alpha-quartz germanium dioxide, oxygen divacancy by r²SCAN → binding energy E$_b$ (($\mathrm{V_{O}}$-$\mathrm{V_{O}}$)$^{×}$ from $\mathrm{V_{O}}^{×}$ + $\mathrm{V_{O}}^{×}$, isolated defects minus complex) 0.09 eV
ThCu2Si2 (I4/mmm) by r2SCAN + spin-orbit coupling (remark: The undoped crystal's own electrons and holes change the coefficient by 10 μV/K or more up to 10²¹ per cm³ at 300 K, up to 10²¹ at 600 K and up to 10²¹ at 900 K, and the second set's often at heavier doping and lower temperature too. Those values, of which some even have their sign reversed, hang on the overlap, and on giving electrons and holes the same relaxation time. r2SCAN can close a real gap) → S (undoped, τ ∝ 1/DOS, 300 K) -11 μV/K, S (undoped, τ ∝ 1/DOS, 600 K) -6 μV/K, S (undoped, τ ∝ 1/DOS, 900 K) 1 μV/K
amorphous As10Se90 by r2SCAN+rVV10 (remark: a learned potential made the glass) → ion-clamped dielectric constant 7.56, ε(0) 9.41
monoclinic BiAg$_4$F$_7$ (C2/m) by r2SCAN+rVV10 → m*$_{DOS}$ (electrons) 1.3 mₑ, conduction-band effective DOS at 300 K 3.8e+19 per cm³, E$_{CB2}$ − E$_{CB1}$ 1.09 eV, hole effective mass 4.0 mₑ, hole DOS mass m$_{dh}$ 7.0 mₑ, effective density of states for holes at T = 300 K 4.6e+20 per cm³
tetragonal Cu$_4$Au$_5$Mg(1 0 1) surface (P4/mmm), 12.4 Å thick by PET-OMat-S (machine-learned potential) → γ$_{surf}$ 1.17 J/m2
Fm-3m YSe(100) on Pm-3m VRh3(100) by r2SCAN+rVV10 → interfacial work of separation 2.83 J/m2, shortest nearest-neighbor distance across the interface 2.51 angstrom, contact potential difference -2.14 eV
orthorhombic CuBi$_2$CsS$_4$ (Cmc2$_1$) by r2SCAN shifted to the HSE06 gap + spin-orbit coupling → calculated energy difference ΔE (absorption onset minus band gap) 0.04 eV, photon energy at which the direct absorption coefficient reaches 10 μm⁻¹ 1.70 eV, direct optical absorption coefficient α at λ = 589 nm 22 per μm, photovoltaic efficiency limit of a 0.5 μm film from direct optical transitions 25.4 %
monoclinic HgMg$_2$Se$_3$ (Cc), mobile holes (h⁺) by HSE06 + spin-orbit coupling → Seebeck coefficient S at T = 600 K and doping concentration 1e+18 cm⁻³ 665 μV/K, Seebeck coefficient S at T = 600 K and doping concentration 1e+19 cm⁻³ 468 μV/K, Seebeck coefficient S at T = 600 K and doping concentration 1e+20 cm⁻³ 275 μV/K, Seebeck coefficient S at T = 600 K and doping concentration 1e+21 cm⁻³ 107 μV/K
monoclinic MoNb$_2$Te$_6$ (C2/m) by r2SCAN+rVV10 → stiffness coefficient c$_{44}$ 25.8 GPa, stiffness coefficient c$_{55}$ 27.9 GPa, stiffness coefficient c$_{66}$ 21.1 GPa, stiffness coefficient c$_{15}$ 12.5 GPa, stiffness coefficient c$_{25}$ 4.1 GPa, stiffness coefficient c$_{35}$ 22.1 GPa
tetragonal ordered Hf$_{0.5}$Zr$_{0.5}$RuSn (P$\bar{4}$m2) by r²SCAN → lowest q = 0 optical phonon frequency ν$_{opt}$ (minus sign if imaginary) 31.37 cm^-1
Lu2AlSi2 (Immm) by r²SCAN → (ρλ)_max (worst transport axis) 25.3 ×10⁻¹⁶ Ω m²
tetragonal ordered Zr$_{2.5}$Ti$_{0.5}$Au (P$\bar{4}$m2) by r²SCAN → Zr 4d partial density of states at the Fermi level per eV per Zr atom 0.92, Ti 3d partial density of states at the Fermi level per eV per Ti atom 1.14, Au 5d partial density of states at the Fermi level per eV per Au atom 0.11
rhombohedral Pb$_7$S$_5$Se$_2$ (R$\bar{3}$m) by r²SCAN → lattice constant a 4.265 angstrom, c 73.11 angstrom, ρ 7.649 g/cm^3, mean nearest-neighbour (NN) spacing 3.005 angstrom
monoclinic AuRhBa$_3$ (P2$_1$/m) by r²SCAN → d$_{NN}$(Ba–Rh) 2.71 angstrom, d$_{NN}$(Ba–Au) 3.42 angstrom
hexagonal CdS(10$\bar{1}$0)/tetragonal Y$_2$Ge$_2$O$_7$(100) by r2SCAN+rVV10 with HSE06 band edges → valence band offset E$_v$(CdS) − E$_v$(Y$_2$Ge$_2$O$_7$) 2.20 eV, conduction band offset E$_c$(CdS) − E$_c$(Y$_2$Ge$_2$O$_7$) -1.44 eV
tetragonal CSe$_2$ (carbon diselenide) (P4$_2$/mnm) by rev-vdW-DF2 → calculated direct gap E$_g$,dir 2.277 eV
triclinic Bi$_{14}$O$_{24}$Se (P1) by r²SCAN → ρ 8.52 g/cm^3
orthorhombic Ta$_2$Th$_2$O$_9$ (C222$_1$) by r²SCAN → average Bader charge of Th 2.83 e, average Bader charge of Ta 3.04 e, average Bader charge of O -1.31 e
MgNi4As2 (P42/mnm) by r²SCAN → calculated bandgap energy 0.00 eV
orthorhombic CoZrMg (Cmcm) by vdW-DF3-opt1 → DOS within ~0.2 eV of E$_F$ 0.683 states/eV per atom
tetragonal RuNi$_3$Sc$_4$ (P4/mmm) by r²SCAN → V/N 15.8 Å³/atom
rhombohedral AgInSe$_2$ (silver indium selenide) (R3m), (11$\bar{2}$0) surface, 4.3 Å thick by HSE03 → calculated bandgap energy 2.52 eV; vs measured: bulk AgInSe2 (I-42d): band gap = 1.2 eV (powder, optical band gap)
triclinic FeY$_6$Br$_{10}$ (P$\bar{1}$) by r2SCAN+rVV10 → E$_{hull}$ 0.0 meV per atom, cohesive energy 4.42 eV per atom, ρ 4.51 g/cm^3
NbP (I41md) by r²SCAN → rms atomic displacement of niobium per Cartesian direction at 0 K 0.031 angstrom, rms atomic displacement of phosphorus per Cartesian direction at 0 K 0.042 angstrom